Calculated properties

r²SCAN gives Ag2Cu3Al5 [Cm] ((100) plane strained biaxially by -1.6%) a lattice constant a of 12.48 Å, a lattice constant b of 4.076 Å, a lattice constant c of 7.104 Å, a density of 6.045 g/cm³, a mean distance to the nearest neighbour of 2.480 Å and a shortest distance from Al to its first shell of neighbours of 2.397 Å. HSE06 gives scandium at the calcium position (next to 4 As and 6 Pt) in CaPtAs [Pmc21] (substitution level 1/8) a calculated gap between filled and empty levels of 0.000 eV. r²SCAN predicts that SnIrS [P21/c] (T/K = 600) has a cubic forces at classical thermal displacements percent of harmonic of 21, a four phonon percent of heat carrying phonons scattering of 6 and a tunnelling percent of conductivity of 2. r2SCAN+rVV10 predicts that Rb6HCl2F3 [C2/m] has an electron effective mass of 1.30 electron masses. HSE06 predicts that BaZnOS [Cmcm] has an electronic permittivity of 4.53, a refractive index of 2.13, a birefringence of 0.142, a reflectance below the gap of 0.130 and an electronic polarisability of 10.1 Å³ per formula unit. r2SCAN with HSE06 band edges gives a vacancy on the zirconium sublattice in Ca3HfZr2N6 [C2/m] (remark: further charges may be stable) a zero phonon line (hole capture at charge -4) of 0.86 eV, a relaxation energy (hole capture at charge -4) of 0.42 eV, a mean phonon energy (hole capture at charge -4) of 37 meV, a lower bound on the Huang Rhys factor (hole capture at charge -4) of 11.2, a classical barrier to nonradiative capture (hole capture at charge -4) of 0.12 eV and an emission peak if radiative (hole capture at charge -4) of 0.45 eV. HSE06 gives GdBiO3 [R-3] a calculated least direct gap of 3.89 eV and a calculated band gap with spin-orbit coupling of 3.68 eV. When GdBiO3 (fluorite-type cubic, Fm-3m) is measured, the band gap is 2.25 eV (powder, UV-Vis diffuse reflectance). HSE06 predicts that InGa2AlAs4 [Amm2] (uniaxial strain ∥ [100]: -2%) has a calculated smallest direct gap of 1.079 eV, an energy relative to the unstrained cell of 3.365 meV/atom and a uniaxial stress, positive in tension of -2.241 GPa. r2SCAN+rVV10 predicts that CsLa3CBr6 [C2/m] has an energy above hull of 0.0 meV/atom, a cohesive energy of 4.70 eV/atom and a density of 4.71 g/cm³. r²SCAN predicts that Pt2AgZn [Pmmm] has a volume of 15.2 Å³ per atom. r2SCAN+U gives perovskite KNiF3 [Pm-3m] a mean Bader charge (K) of 0.90 e, a mean Bader charge (Ni) of 1.49 e and a mean Bader charge (F) of -0.80 e. rVV10 gives PtV2S6 [C2/m] (-1% uniaxial strain along [010]) a volume of 18.1 Å³ per atom.